First-principles data

Formula	Symmetry	System	lab value	Functional	Result
CaGa2O4 (monocalcium gallate)	No. 33	Li_Ca, Wyckoff position 4a at (0.18, 0.49, 0.05), chemical potentials most favourable to the defect	-	r2SCAN with HSE06 band edges	formation energy with Fermi level at valence band top (charge +3) 0.88 eV; formation energy with Fermi level at valence band top (charge +2) 2.13 eV; formation energy with Fermi level at valence band top (charge 0) 2.28 eV; formation energy with Fermi level at valence band top (charge -1) 3.99 eV
LaSe2 (lanthanum diselenide)	No. 12	-	LaSe2 (P21/c): band gap 1.06 eV (film, optical transmission)	GGA-PBEsol	calculated band gap 1.22 eV